Y$_3$Mg$_3$Pt$_2$Ga intermetallic (P$\bar{6}$2m) | DFT (r2SCAN) | principal EFG component V$_{zz}$ at the Y site 5.66 ×10²¹ V/m² | EFG asymmetry (Y) 0.61 | principal EFG component V$_{zz}$ at the Mg site 0.61 ×10²¹ V/m² | EFG asymmetry (Mg) 0.34 | Mg quadrupolar coupling magnitude 2.94 MHz | highest-frequency Mg NQR line 0.864 MHz
tau-MnAl (P4/mmm), (001) surface, ending in Al over Mn and, on the other side, ending in Mn over Al | DFT (r2SCAN) | average surface energy 2.01 J m-2 | average isotropic surface stress (positive = tensile) 0.1 N/m
MgGe$_2$Te$_3$ (Immm) | r2SCAN+rVV10 | linear pressure coefficient of E$_g$ -46.6 meV/GPa | theoretical dE_g/d ln V 2.51 eV | theoretical direct-gap volume deformation potential a$_V$ 2.37 eV | B 53.9 GPa
strontium vanadium oxide (SrV$_2$O$_5$) (Pmmn) | DFT (r2SCAN) | mass density 4.21 g/cm3 | energy relative to competing phases 5 meV/atom | E$_{coh}$ 6.08 eV/atom
cubic BaSrMnWO6 (F-43m, no. 216), (110) facet, terminated by 2 O, with BaSrMnWO2 beneath, from the bulk band edges | r2SCAN+U | surface ionization potential (IP) 5.0 eV
magnesium nickel oxide (Mg$_4$NiO$_5$) (I4/mmm), temperature: 300 | r2SCAN+U (remark: without scattering by spins) | phonon thermal conductivity κ$_{ph}$ in the direction where it is highest, from the Boltzmann equation with r2SCAN+U at 300 K 34.08 W m⁻¹ K⁻¹ | average lattice thermal conductivity of the isotopically pure crystal at 300 K (BTE, r2SCAN+U) 32.69 W m⁻¹ K⁻¹ | r2SCAN+U phonon thermal conductivity in the a direction at 300 K from Boltzmann transport theory 34.08 W m⁻¹ K⁻¹ | κ$_{lat}$,b (300 K, BTE, r²SCAN+U) 34.08 W m⁻¹ K⁻¹ | κ$_L$ along c at 300 K (r2SCAN+U, phonon BTE) 23.82 W m⁻¹ K⁻¹
CsNdSe2 (R-3m) | SevenNet-l3i5 (machine-learned potential) | lowest zone-center optical phonon frequency (negative if imaginary) 46.87 1/cm
Au2ZrGa (Fm-3m) | DFT (r2SCAN) | Fermi-level density of states 0.30 per eV per atom
Ga$_3$N$_2$O$_2$F$_{11}$ (C2/m) | the Bethe-Salpeter equation for an X-ray absorption spectrum (on r2SCAN's bands) | N K-edge XANES first-peak cross section (BSE) 17.08 Mb
C$_{15}$H$_8$Br$_2$O$_3$ (P$\bar{1}$) | r2SCAN+rVV10 | energy separation ΔE to the next valence band 0.00 eV
strontium uranium zirconium nitride (Sr$_3$UZr$_2$N$_6$) (C2/m) | DFT (r2SCAN) | one-dimensional rms displacement of Sr atoms at 298 K 0.069 Å | one-dimensional rms displacement of U atoms at 298 K 0.051 Å | one-dimensional rms displacement of Zr atoms at 298 K 0.063 Å | one-dimensional rms displacement of N atoms at 298 K 0.074 Å
MgGeP$_2$(001) deposited on tetragonal HfO$_2$(001) | r2SCAN+rVV10 | work of separation (WoS) 1.50 J m-2 | shortest nearest-neighbour distance across the interface 1.86 Å | interface dipole potential step ΔV -0.28 eV
silver lanthanum gallium oxide (Ag$_3$LaGa$_2$O$_6$) (C2/m), -2% [100] uniaxial strain | DFT (r2SCAN) (remark: doubtful) | directionally averaged hole effective mass (harmonic mean) 1.347 m₀
Hf$_2$ZrFe$_9$ intermetallic (R$\bar{3}$m) | r2SCAN + spin-orbit coupling | spin contribution to the magnetization 1.25 T
barium platinum oxide (Ba$_3$PtO$_4$) (I4/mmm), biaxially strained by +0.5% in the (001) plane | PET-OMat-S+D3(BJ) (machine-learned potential) | average volume per atom 19 Å³/atom
Mo2NiRu (P4/mmm) | DFT (r2SCAN) | bulk modulus B 279 GPa
In$_2$Tl$_2$AuPt$_3$BaK (Pm) | DFT-PBEsol | average volume per atom 25 Å³/atom
Sr2BiPuO6 (C2/m) | r2SCAN+U | principal EFG component V$_{zz}$ at the Sr site -6.17 ×10²¹ V/m² | EFG asymmetry (Sr) 0.65 | Sr quadrupolar coupling magnitude 45.5 MHz | highest-frequency Sr NQR line 7.32 MHz | principal EFG component V$_{zz}$ at the Bi site -4.05 ×10²¹ V/m² | EFG asymmetry (Bi) 0.70
MgCa$_2$BaSi$_2$O$_8$ (P$\bar{3}$), Dy replacing Ca, growth conditions most conducive to defect formation | r2SCAN with HSE06 band edges | ΔE$_f$(q = +1) with the Fermi energy at the VBM -3.91 eV | ΔE$_f$(q = -1) with the Fermi energy at the VBM 8.92 eV
ytterbium uranium telluride (YbUTe$_4$) (Imm2) | r2SCAN+rVV10 | Fermi-level density of states 0.88 per eV per atom
lead platinum oxide (Pb$_2$PtO$_4$) (Pbam) | DFT (r2SCAN) | c-axis electron effective mass 0.22 m₀ | effective mass of electrons along the crystallographic a axis 0.49 m₀ | electron effective mass m$_e$* along the b direction 0.51 m₀
Ca2SnO4 (Imma) | DFT (r2SCAN) | bulk modulus B 115 GPa; vs lab value: Ca2SnO4 (orthorhombic Pb2PtO4-type, Pbam): bulk modulus = 125 GPa (300 K, high-pressure synchrotron powder XRD)
mercury manganese iodide (HgMnI$_2$) (R$\bar{3}$m) | r2SCAN+U+rVV10 | energy above the hull (EAH) 82 meV/atom | mass density 6.08 g/cm3 | ΔE$_f$ with SOC -0.518 eV/atom
MoMnRhGe (F-43m) | DFT (r2SCAN) | average volume of molybdenum atoms by Bader partitioning 15.1 Å^3 | average volume of manganese atoms by Bader partitioning 10.5 Å^3 | average volume of rhodium atoms by Bader partitioning 16.6 Å^3 | average volume of germanium atoms by Bader partitioning 13.9 Å^3